Calculated properties

## Li<sub>2</sub>TlAlTe<sub>4</sub> (space group I-4)
r2SCAN+rVV10 results
electrons per atom (filled shells, Tl 6s): 1.3
band centre from the valence band top (filled shells, Tl 6s): -6.16 eV
electrons per atom (filled shells, Tl 6p): 1.6
electrons per atom (filled shells, Al 3p): 1.8
electrons per atom (filled shells, Te 5s): 1.7
band centre from the valence band top (filled shells, Te 5s): -10.31 eV

## MnP3O9 (space group P-1)
r2SCAN+U results
hole mass (along [1−10]): 22 m_e

## Cd2Ru2O7 (space group Fd-3m)
r2SCAN and HSE06 results
highest polar longitudinal frequency: 762 cm-1

## PtGe (space group P2<sub>1</sub>3)
PET-OMAD-S (machine-learned potential) results
energy of formation: -0.32 eV/atom
measured: PtGe (Pnma): formation enthalpy = -91 kJ/mol (by direct synthesis calorimetry)